When MgIn2Se2S2 (R-3m, rhombohedral) is calculated with DD-RSH-CAM with spin-orbit coupling, the computed E_gap is 2.62 eV. When Cs2VO4H (Cmc21, orthorhombic) is calculated with r2SCAN meta-GGA, the CBM effective mass is 3.60 mₑ. When Nb3Te2 (I4/mmm, tetragonal) is calculated with r2SCAN meta-GGA, the D_calc is 7.60 g/cm3, the signed distance to the hull of all other phases (positive above) is 2 meV atom⁻¹, the cohesive energy E_c is 5.18 eV atom⁻¹ and the D(E_F) is 0.50 per eV per atom. We ran r2SCAN meta-GGA on CdZn4Te5 (I-4, tetragonal) and found that its bulk modulus B is 48 GPa. When a missing Si atom (v_Si) in stannite Cu2CdSiTe4 is calculated with HSE06 hybrid DFT (remark: further charges may be stable), the (1−/2+) charge transition level above the VBM is 0.35 eV, the (1−/2+) charge transition level below the CBM is 0.94 eV, the (2−/1−) charge transition level above the VBM is 0.65 eV, the (2−/1−) charge transition level below the CBM is 0.64 eV, the (3−/2−) charge transition level above the VBM is 1.11 eV and the (3−/2−) charge transition level below the CBM is 0.19 eV. We ran r2SCAN+rVV10 on Ba4GeBr3 (P2/c, monoclinic) and found that its elastic stiffness constant C11 is 42.4 GPa, its elastic stiffness constant C12 is 13.2 GPa, its elastic stiffness constant C13 is 21.4 GPa, its elastic stiffness constant C22 is 44.6 GPa, its elastic stiffness constant C23 is 20.5 GPa and its elastic stiffness constant C33 is 39.8 GPa. We ran r2SCAN meta-GGA on a (112)-oriented surface of HfMnAs (Pnma, orthorhombic) and found that its work function φ is 3.98 eV. We ran r2SCAN+U on NiMn2O4 (Imma, orthorhombic) (600 K) and found that its 50% quantile of the κ_L-weighted phonon frequency distribution is 81 cm^-1 and its 90% quantile of the κ_L-weighted phonon frequency distribution is 259 cm^-1. We ran r2SCAN+rVV10 on the (010) surface of Sc3ZrGaSi2Te (Cmcm) and found that its specific surface energy is 0.26 J m⁻². We ran DFT (PBEsol) on Li2LaScCd2Sb4 (P-3m1, trigonal) and found that its bulk modulus B is 52 GPa. When Cd2ZnS3 (Cmc21) (temperature: 600, bands: hse06, carriers: electrons, doping: 19) is calculated with strained cells' stresses (r2SCAN+rVV10), the longitudinal elastic modulus (AMSET input) is 96 GPa. We ran r2SCAN+U shifted to the HSE06 gap on SrMgMn(PO4)2 (P-1, triclinic) and found that its refractive index at 589 nm in a direction 27° from the b axis is 1.67, its refractive index at 589 nm at 30° to the c axis is 1.68 and its refractive index at 589 nm for light polarized at 49° to a is 1.69. We ran r2SCAN+U on Ba2CrNbO6 (P63/mmc) and found that its bulk modulus B is 149 GPa. We ran r2SCAN meta-GGA on Zr2Co3Al (P63/mmc) and found that its magnetisation μ_0M is 0.14 T and its degree of spin polarisation at the Fermi energy is -9 %. We ran r2SCAN+rVV10 on the 121Sb Mössbauer spectrum of MnRuSb6 (C2/m, monoclinic) and found that its average Mössbauer isomer shift (IS) referenced to InSb is -0.57 mm/s. Measurements on GaAs (F-43m) find a highest zone-centre phonon of 269 cm⁻¹ (far-infrared ellipsometry). We ran BEEF-vdW on ZB GaAs (remark: without LO-TO splitting) and found that its top zone-centre optical mode is 246 cm^-1.